Calculated properties

lonsdaleite-type Sn by PET-OMAD-S (machine-learned potential) -> stiffness matrix element C44 15.16 GPa, Hill-averaged Poisson ratio 0.320, Vickers hardness (empirical model) 2.517 GPa, aggregate compressional wave velocity V<sub>P</sub> 3.330 km/s, isotropic aggregate V<sub>S</sub> 1.715 km/s, θ<sub>D</sub> from the mean sound velocity 175.2 K [measured: Sn (I41/amd): Poisson's ratio 0.36, longitudinal speed of sound 3300 m/s, or 3.3 km/s (293 K), transverse speed of sound 1670 m/s (298 K, rolled); Sn (bct, I41/amd): Vickers hardness 5 kgf/mm², or 0.049 GPa (annealed); Sn (phase not stated): Debye temperature 195 K (calorimetric, low temperature)]
HfTi<sub>3</sub>B<sub>8</sub> (hafnium titanium boride) (P6/mmm, #191) by PET-OMAD-S (machine-learned potential) -> stiffness matrix element C44 229.3 GPa, highest Gamma-point phonon wavenumber of the calculated cell 889.3 cm-1, mixing energy relative to TiB<sub>2</sub> and HfB<sub>2</sub> in the P6/mmm structure 18.13 meV per atom, Hill-averaged Poisson ratio 0.114, aggregate compressional wave velocity V<sub>P</sub> 9.097 km/s, isotropic aggregate V<sub>S</sub> 6.003 km/s
Ni<sub>3</sub>Ti<sub>2</sub>S<sub>2</sub> (nickel titanium sulfide) (R-3m, #166) by PET-OMat-S (machine-learned potential) -> stiffness matrix element C44 58.65 GPa, Hill-averaged Poisson ratio 0.329, aggregate compressional wave velocity V<sub>P</sub> 5.811 km/s, isotropic aggregate V<sub>S</sub> 2.932 km/s, θ<sub>D</sub> from the mean sound velocity 410.5 K
HfNbN<sub>2</sub> (hafnium niobium nitride) (P-6m2, #187) by SevenNet-0 (machine-learned potential) -> stiffness matrix element C44 106.4 GPa, Hill-averaged Poisson ratio 0.303, aggregate compressional wave velocity V<sub>P</sub> 6.531 km/s, isotropic aggregate V<sub>S</sub> 3.473 km/s, θ<sub>D</sub> from the mean sound velocity 512.3 K